Computed values

formula  symmetry  functional  bulk modulus [GPa]  measured
galena (PbS)  Fm-3m  r²SCAN+rVV10  61  bulk modulus = 58.6 GPa (295 K, Voigt-Reuss-Hill average of measured elastic constants)
MoBa2F7  #1  r²SCAN+U  56  -
TaLaN3  #8  r2SCAN  133  -
Zn2EuSrO2S2  #156  r2SCAN  70  -
Pd4CuGaAs  P4/mmm  SevenNet-0 (machine-learned potential)  141  -
BiSiTe3  #148  r²SCAN+rVV10  23  -
Pd(NO3)2 (palladous nitrate)  #14  r²SCAN+rVV10  33  -
LiBH4  P42/n  r2SCAN  18  LiBH4 (Pnma): bulk modulus = 14.5 GPa